orthorhombic Ga11In3 [Immm, No. 71] by r2SCAN -> volume-normalised absorption cross-section of a small spherical particle in water over 400–700 nm 3.3 μm²/μm³, volume-normalised absorption cross-section of a small spherical particle in water over 700–1350 nm 1.0 μm²/μm³
Ti(0001)/ZrSiO4(101) interface by r2SCAN+rVV10 with HSE06 band edges -> n-SBH 1.74 eV
monoclinic K2O6PV [P2_1/c, No. 14] by r2SCAN -> maximum phonon frequency 1211 cm⁻¹, highest zone-center longitudinal optical phonon frequency 1211 cm⁻¹, average phonon frequency 408 cm⁻¹, Debye temperature from the mean phonon frequency 783 K, widest gap in the phonon density of states 232 cm⁻¹, vibrational zero-point energy 75.9 meV per atom
WRhPt4 [Pmmm] by r2SCAN -> net spin moment 0.23 μB/atom
orthorhombic InRaSb [Pnma, No. 62] by r2SCAN+rVV10 -> electric field gradient V_zz at Sb 28.3 ×10²¹ V/m², asymmetry parameter of the electric field gradient at Sb 0.32, unsigned quadrupole coupling constant (QCC) of Sb 372 MHz, highest NQR transition frequency for Sb 109 MHz
Ba2TiO4 [P21/c] by r2SCAN -> average Bader volume per Ba atom 24.4 Å³, average Bader volume per Ti atom 8.2 Å³, average Bader volume per O atom 16.8 Å³
tetragonal HfO4Sn [I4_1/a, No. 88] by BEEF-vdW (remark: doubtful: the cell and its end members may not have kept one structure) -> mixing energy relative to HfO2 and SnO2 in the P42/nmc structure -18.55 meV per atom
orthorhombic Al4CO4 [Cmc2_1, No. 36] by DD-RSH-CAM -> calculated minimum direct energy gap 6.814 eV
monoclinic Bi2CuO6Pt [P2_1/c, No. 14] by r2SCAN shifted to the HSE06 gap -> calculated absorption edge offset above E_g 0.04 eV, direct absorption onset at α = 10 μm⁻¹ 2.32 eV, optical absorption coefficient for vertical transitions at a wavelength of 589 nm 4.4 per μm, ideal solar conversion efficiency of a 0.5 micron thick PV cell without phonon-assisted absorption 21.5 %
wurtzite CdTe [P63mc] by HSE06 (remark: without LO-TO splitting) -> highest phonon wavenumber at q = 0 (without LO–TO splitting) 142 cm⁻¹; vs measured: CdTe (F-43m): highest zone-centre phonon 141 cm⁻¹ (Raman scattering)
orthorhombic AuCuIn [Imma, No. 74] by r2SCAN -> ω_p 6.55 eV, root-mean-square Fermi velocity 9.71 ×10⁵ m/s, electrical resistivity times electron MFP 11.8 ×10⁻¹⁶ Ω m², smallest principal plasma frequency 6.09 eV, maximum plasma energy ħω_p 6.78 eV, electrical resistivity times electron mean free path (ρ·λ) for transport along the best axis 11.0 ×10⁻¹⁶ Ω m²
rhombohedral Ag3Au3Ge4P12Si6 [R3m, No. 160], temperature: 900, bands: hse06, carriers: holes, doping: 19 by r2SCAN's bands fitted to HSE06's (with spin-orbit coupling) -> HSE06+SOC band gap of the bands used 0.75 eV